First-principles data

K2ZrAs2O6 (P-3m1, trigonal) was studied in DFT-r2SCAN, where its electron mass m* in the basal (ab) plane equals 0.88 m_0 and its electron effective mass along c equals 0.90 m_0. Within DFT-HSE06, B on C's site next to O on C's site in 4H-SiC (P63mc) is found to have a binding energy of the complex (isolated defects minus complex) for (B_C–O_C)⁺ from B_C⁻ + O_C²⁺ of 1.09 eV, a binding energy of the complex (isolated defects minus complex) for (B_C–O_C)⁰ from B_C⁻ + O_C⁺ of 0.73 eV and a binding energy of the complex (isolated defects minus complex) for (B_C–O_C)⁻ from B_C⁻ + O_C⁰ of 0.45 eV. La migration by the interstitial mechanism in AlN (wurtzite, charge +3) was studied in RPA+ on r2SCAN's orbitals (remark: In r2SCAN a form with the displaced host atom further from the guest, or the host further rearranged, lies up to 1.0 eV below the lowest compact form; this method missed its lab check), where its migration energy within the (0 0 1) plane equals 1.75 eV. Sr3Pd2Al4 (C2/m, monoclinic) was studied in DFT-r2SCAN, where its ρ × λ (worst axis) equals 41.0 ×10⁻¹⁶ Ω m². Within DFT-r2SCAN, ZrGeTe (P4/nmm, tetragonal) is found to have a plasma energy ħω_p of 3.4 eV, an rms Fermi velocity of 0.72 ×10⁶ m/s, a spin-summed Fermi-level DOS of 0.21 per eV per atom, a λ_e-ph of 0.19, a transport electron-phonon coupling constant of 0.21 and a phonon energy at 50% of the integrated transport EPC strength λ_tr of 22 meV. Ba8Pd2PtAu (P2/m) was studied in DFT-r2SCAN, where its shear modulus of elasticity equals 8.4 GPa, its Young's modulus equals 22.1 GPa, its Poisson's coefficient ν equals 0.32, its volumetric mass density equals 5.17 g/cm3 and its inverse volume compressibility equals 20.2 GPa. Nb2N3 (Pnma, orthorhombic) was studied in DFT-r2SCAN, where its shear modulus of elasticity equals 150 GPa, its Young's modulus equals 390 GPa, its Poisson's coefficient ν equals 0.30, its volumetric mass density equals 7.57 g/cm3, its inverse volume compressibility equals 325 GPa and its universal anisotropy index A^U equals 0.64. When it is measured, the bulk modulus is 300 GPa (compression in a diamond anvil cell). Within r2SCANh, MoIn26SnP26 (F-43m, cubic) is found to have a theoretical band gap of 0.60 eV. TaFe5 (Cmmm) was studied in DFT-r2SCAN, where its magnetization M equals 1.80 μB/atom. Within DFT-r2SCAN, VIr2Pt (P4/mmm, tetragonal) is found to have a V magnetic moment of 1.02 μ_B, an Ir magnetic moment of -0.18 μ_B and a Pt magnetic moment of -0.04 μ_B. Within r2SCAN+U shifted to the HSE06 gap, 4H-BaMnO3 (P63/mmc) is found to have a direct absorption onset at α = 1 μm⁻¹ of 3.57 eV, a theoretical optical absorption onset relative to E_g of 0.19 eV, a direct absorption onset at α = 10 μm⁻¹ of 3.68 eV, an absorption coefficient at 589 nm from direct transitions of 0.00 per μm and a theoretical maximum power conversion efficiency of a 0.5 μm thick solar cell from direct absorption of 1.0 %. Within RPBE, the (001) Pd30Rh6Te23 surface (P1, triclinic) is found to have a DFT (RPBE) adsorption energy for H* of -0.22 eV.